First-principles data

Task: estimate the r²SCAN result for trirutile-type magnesium bismuthate (Bi2MgO6).
Answer: volume at 300 K 12.85 Å³/atom, density at 300 K 7.73 g/cm³, static bulk modulus 139 GPa, bulk modulus at 0 K 134 GPa, bulk modulus at 300 K 133 GPa and heat capacity at constant pressure at 300 K 176.4 J/(mol K)

Task: estimate the r2SCAN+U result for orthorhombic GdTiO3.
Answer: volume at 300 K 12.00 Å³/atom, density at 300 K 7.01 g/cm³, static bulk modulus 187 GPa, bulk modulus at 0 K 182 GPa, bulk modulus at 300 K 179 GPa and heat capacity at constant pressure at 300 K 101.5 J/(mol K)

As measured, Bi2Ge3O9 (P63/m) has a volume of 14.86 Å³/atom (diffraction).
Task: estimate the r²SCAN result for Bi2Ge3O9 [#176].
Answer: volume at 300 K 15.13 Å³/atom, density at 300 K 6.11 g/cm³, static bulk modulus 50 GPa, bulk modulus at 0 K 48 GPa, bulk modulus at 300 K 47 GPa and heat capacity at constant pressure at 300 K 263 J/(mol K)

Q: What does r²SCAN give for ordered In0.5Ga1.5O3 [#2]?
A: The volume at 300 K is 11.47 Å³/atom, the density at 300 K is 6.08 g/cm³, the static bulk modulus is 163 GPa, the bulk modulus at 0 K is 159 GPa, the bulk modulus at 300 K is 158 GPa and the heat capacity at constant pressure at 300 K is 94.0 J/(mol K).

When Sr2TaN3 (C2/c) is measured, the volume is 17.68 Å³/atom (diffraction).
Task: estimate the r²SCAN result for strontium tantalum nitride (Sr2TaN3) [#15].
Answer: volume at 300 K 17.98 Å³/atom, density at 300 K 6.13 g/cm³, static bulk modulus 75 GPa, bulk modulus at 0 K 73 GPa, bulk modulus at 300 K 70 GPa and heat capacity at constant pressure at 300 K 123.0 J/(mol K)

In experiments on Sb (R-3m), the volume is 30.14 Å³/atom (diffraction), the density is 6.684 g/cm³ (hexagonal, 298 K), the bulk modulus is 39.7 GPa (298 K, high-pressure X-ray diffraction) and the heat capacity is 25.6 J/(mol K) (mean specific heat).
Q: What does r2SCAN+rVV10 give for rhombohedral Sb [R-3m]?
A: The volume at 300 K is 31.00 Å³/atom, the density at 300 K is 6.52 g/cm³, the static bulk modulus is 35 GPa, the bulk modulus at 0 K is 35 GPa, the bulk modulus at 300 K is 32 GPa and the heat capacity at constant pressure at 300 K is 24.7 J/(mol K).

Q: What does r²SCAN give for MgGe2O5 [#2]?
A: The volume at 300 K is 10.26 Å³/atom, the density at 300 K is 5.05 g/cm³, the static bulk modulus is 144 GPa, the bulk modulus at 0 K is 137 GPa, the bulk modulus at 300 K is 132 GPa and the heat capacity at constant pressure at 300 K is 142.4 J/(mol K).

Task: estimate the r²SCAN result for ordered Mg0.125Zn0.875O [#156].
Answer: volume at 300 K 11.91 Å³/atom, density at 300 K 5.32 g/cm³, static bulk modulus 146 GPa, bulk modulus at 0 K 143 GPa, bulk modulus at 300 K 142 GPa and heat capacity at constant pressure at 300 K 39.8 J/(mol K)

In the lab, SnSe2 (P-3m1) shows a volume of 25.74 Å³/atom (diffraction), a density of 6.01 g/cm³ (trigonal) and a heat capacity of 76.7 J/(mol K) (298.15 K).
Task: estimate the r2SCAN+rVV10 result for 1T-tin diselenide (SnSe2).
Answer: volume at 300 K 26.60 Å³/atom, density at 300 K 5.76 g/cm³, static bulk modulus 25 GPa, bulk modulus at 0 K 24 GPa, bulk modulus at 300 K 22 GPa and heat capacity at constant pressure at 300 K 72.3 J/(mol K)

Q: What does r²SCAN give for V3GeC [Cmcm]?
A: The volume at 300 K is 12.02 Å³/atom, the density at 300 K is 6.56 g/cm³, the static bulk modulus is 205 GPa, the bulk modulus at 0 K is 200 GPa, the bulk modulus at 300 K is 195 GPa and the heat capacity at constant pressure at 300 K is 105.0 J/(mol K).

Task: estimate the r²SCAN result for gadolinium zirconium oxide (Gd4Zr3O12) [#2].
Answer: volume at 300 K 13.81 Å³/atom, density at 300 K 6.93 g/cm³, static bulk modulus 165 GPa, bulk modulus at 0 K 162 GPa, bulk modulus at 300 K 160 GPa and heat capacity at constant pressure at 300 K 382 J/(mol K)

Task: estimate the r2SCAN+rVV10 result for InGa3Sb4 [P-43m].
Answer: volume at 300 K 30.15 Å³/atom, density at 300 K 5.58 g/cm³, static bulk modulus 53 GPa, bulk modulus at 0 K 52 GPa, bulk modulus at 300 K 51 GPa and heat capacity at constant pressure at 300 K 192.0 J/(mol K)

In experiments on SrBiO3 (P21/c), the volume is 15.38 Å³/atom (diffraction).
Q: What does r²SCAN give for monoclinic SrBiO3?
A: The volume at 300 K is 15.68 Å³/atom, the density at 300 K is 7.30 g/cm³, the static bulk modulus is 121 GPa, the bulk modulus at 0 K is 118 GPa, the bulk modulus at 300 K is 116 GPa and the heat capacity at constant pressure at 300 K is 110.5 J/(mol K).

Q: What does r²SCAN give for Co3Ru [P-6m2]?
A: The volume at 300 K is 11.73 Å³/atom, the density at 300 K is 9.83 g/cm³, the static bulk modulus is 240 GPa, the bulk modulus at 0 K is 234 GPa, the bulk modulus at 300 K is 226 GPa and the heat capacity at constant pressure at 300 K is 99.2 J/(mol K).

When CaSnO3 (Pnma) is measured, the volume is 12.42 Å³/atom (diffraction), the density is 5.572 g/cm³ (perovskite type, X-ray cell volume) and the bulk modulus is 163 GPa (high-pressure diffraction).
Task: estimate the r²SCAN result for calcium stannate (CaSnO3) [#62].
Answer: volume at 300 K 12.51 Å³/atom, density at 300 K 5.49 g/cm³, static bulk modulus 166 GPa, bulk modulus at 0 K 162 GPa, bulk modulus at 300 K 159 GPa and heat capacity at constant pressure at 300 K 100.0 J/(mol K)

Q: What does r2SCAN+rVV10 give for Sb4Te3 [#166]?
A: The volume at 300 K is 32.64 Å³/atom, the density at 300 K is 6.32 g/cm³, the static bulk modulus is 31 GPa, the bulk modulus at 0 K is 31 GPa, the bulk modulus at 300 K is 26 GPa and the heat capacity at constant pressure at 300 K is 174.3 J/(mol K).